DFT results

* C₁₁H₂₀N₂O₄ (P-1): HSE theoretical smallest valence-to-conduction band separation at the same k-point 6.08 eV, theoretical band gap including spin-orbit coupling 5.95 eV
* C₁₆H₁₉BrN₂O₂ (P2₁): HSE theoretical smallest valence-to-conduction band separation at the same k-point 4.27 eV, theoretical band gap including spin-orbit coupling 4.19 eV
* LiCdAsS4 (I-4): HSE theoretical smallest valence-to-conduction band separation at the same k-point 3.45 eV, theoretical band gap including spin-orbit coupling 3.22 eV
* FrMgSb (francium magnesium antimonide) (P4/nmm): HSE theoretical smallest valence-to-conduction band separation at the same k-point 1.41 eV, theoretical band gap including spin-orbit coupling 1.09 eV, theoretical spin-orbit-corrected direct band-gap energy 1.16 eV
* Ag₃SSe₃V (R3m): HSE theoretical smallest valence-to-conduction band separation at the same k-point 1.85 eV, theoretical band gap including spin-orbit coupling 1.53 eV
* Cs₅RbF₆ (cesium rubidium fluoride) (C2/m): HSE theoretical smallest valence-to-conduction band separation at the same k-point 7.35 eV, theoretical band gap including spin-orbit coupling 7.27 eV
* AlPO4 (I41/amd): HSE theoretical smallest valence-to-conduction band separation at the same k-point 7.45 eV
* CuTaO₃ (copper tantalum oxide) (C2/m): HSE theoretical smallest valence-to-conduction band separation at the same k-point 2.93 eV; vs experiment: CuTaO3 (R-3c): band gap 2.23 eV (powder, diffuse reflectance)
* Co₂NiO₄Si (Cm): HSE theoretical smallest valence-to-conduction band separation at the same k-point 2.33 eV
* TlHg₂AlCl₄ (thallium mercury aluminum chloride) (P1): HSE theoretical smallest valence-to-conduction band separation at the same k-point 2.48 eV, theoretical band gap including spin-orbit coupling 1.83 eV, theoretical spin-orbit-corrected direct band-gap energy 2.20 eV
* O₂Sc₂Se (P-3m1): HSE theoretical smallest valence-to-conduction band separation at the same k-point 2.92 eV, theoretical band gap including spin-orbit coupling 1.95 eV, theoretical spin-orbit-corrected direct band-gap energy 2.78 eV
* Rb4Ca3F10 (I4/mmm): HSE theoretical smallest valence-to-conduction band separation at the same k-point 8.33 eV, theoretical band gap including spin-orbit coupling 8.26 eV
* BaCdO2 (Pnma): HSE theoretical smallest valence-to-conduction band separation at the same k-point 2.45 eV, density 6.93 g/cm^3, energy above the convex hull of competing phases -26 meV atom⁻¹
* KHgTlTe (potassium mercury thallium telluride) (F-43m): HSE theoretical smallest valence-to-conduction band separation at the same k-point 1.64 eV, theoretical band gap including spin-orbit coupling 1.06 eV, theoretical spin-orbit-corrected direct band-gap energy 1.06 eV
* C₁₁H₂₂N₂S₄ (P2₁): HSE theoretical smallest valence-to-conduction band separation at the same k-point 4.08 eV, theoretical band gap including spin-orbit coupling 4.08 eV
* Ge₂NpO₈Rb₃ (C2/m): r²SCAN theoretical smallest valence-to-conduction band separation at the same k-point 1.17 eV, theoretical band gap including spin-orbit coupling 0.90 eV
* CsIO₈P₂ (C2/m): HSE theoretical smallest valence-to-conduction band separation at the same k-point 3.94 eV, theoretical band gap including spin-orbit coupling 3.37 eV, theoretical spin-orbit-corrected direct band-gap energy 3.58 eV
* K₃Ca₂UO₆ (potassium calcium uranium oxide) (C2/m): HSE theoretical smallest valence-to-conduction band separation at the same k-point 4.03 eV
* FeVO₄ (iron vanadium oxide) (I-4): HSE theoretical smallest valence-to-conduction band separation at the same k-point 3.91 eV; vs experiment: FeVO4 (phase I, P-1): band gap 2.1 eV
* Ba₃NNb₅O₁₄ (Cm): r2SCANh theoretical smallest valence-to-conduction band separation at the same k-point 2.22 eV, density 5.72 g/cm^3
* defect chalcopyrite CdIn2Te4 (I-4): HSE06+D3 theoretical smallest valence-to-conduction band separation at the same k-point 1.72 eV, theoretical band gap including spin-orbit coupling 1.41 eV, density 6.03 g/cm^3, energy above the convex hull of competing phases -19 meV atom⁻¹; vs experiment: smallest direct gap 1.25 eV, band gap 1.27 eV (optical absorption), density 5.9 g/cm³ (defect chalcopyrite)
* Ba₂Ru₇O₁₈ (barium ruthenium oxide) (P-1): HSE theoretical smallest valence-to-conduction band separation at the same k-point 1.19 eV
* Sr2Ti4O9F2 (C2/m): HSE theoretical smallest valence-to-conduction band separation at the same k-point 4.39 eV, theoretical band gap including spin-orbit coupling 4.24 eV
* RbAgH2Br4 (I222): r2SCAN+rVV10 theoretical smallest valence-to-conduction band separation at the same k-point 3.63 eV